Computed values

compound; space group; case; lab value; theory; remark; result
AuEuSb; P6₃/mmc; -; band gap 0 eV (metallic, no gap); r2SCAN+rVV10; -; computed Eg 0.00 eV
MoSe₆Te₂W₃; P-6m2; -; -; r2SCAN + SOC; The undoped crystal's own electrons and holes change the coefficient by 10 μV/K or more up to 10¹⁸ per cm³ at 600 K and up to 10¹⁹ at 900 K, and the second set's often at heavier doping and lower temperature too. Those values, of which some even have their sign reversed, hang on the gap, and on giving electrons and holes the same relaxation time. r2SCAN usually makes a gap too narrow. HSE06 gives these bands a gap of 1.08 eV; "a-axis electrical conductivity per relaxation time σ/τ of the undoped material at 600 K 0.0088 ×10¹⁸ per Ω m s; a-axis electrical conductivity per relaxation time σ/τ of the undoped material at 900 K 0.20 ×10¹⁸ per Ω m s"
tetragonal BaO₃Ti; P4mm; substitutional Hf on the Ba site, at the defect's most favorable μ limit; -; r2SCAN with HSE06 band edges; "further charges may be stable; By its imaginary polar vibration the perfect crystal would distort at 0 K, and these numbers are for the undistorted form"; defect formation energy at the valence band maximum (q = +2) -4.79 eV
P4/mmm TiAlN2(001) [rock salt (100)] on Fm-3m Li2O(111); -; -; -; r2SCAN+rVV10; -; "closest atomic contact across the interface 1.98 angstrom; interface dipole (ID) 2.73 eV"